Formula	Space group	Case	Functional	Remark	Result	experiment
cubic C(100) grown on NiO(100)	-	-	r2SCAN+rVV10	-	shortest interatomic distance across the interface 1.43 Å	-
SrAl2O4	P21	Li on Sr's site, site 2a at 0.2 0 0.03, in the growth that favours it most	r2SCAN with HSE06 band edges	further charges may be stable	E_form (E_F at midgap) 1.10 eV	-
Ag4Pt	R-3m	-	DFT (PBEsol)	-	V/N 16 Å³ per atom	-
Al2VO5	Cmcm	-	r2SCAN+U	-	V/N 10 Å³ per atom	-
rock-salt RbF	Fm-3m	+1% uniaxial strain along [001]	WC	-	electron effective mass 0.47 mₑ	-
Sc3TiCu4	P4/mmm	-	r2SCAN meta-GGA	-	theoretical band-gap energy 0.0 eV	-
V3CAs	Cmcm	-	r2SCAN meta-GGA	-	V/N 12 Å³ per atom	volume 12.21 Å³/atom (diffraction)
Rh(001)/Mg-terminated KMgF3(001) interface	-	-	r2SCAN+rVV10 with HSE06 band edges	-	n-SBH 4.77 eV	-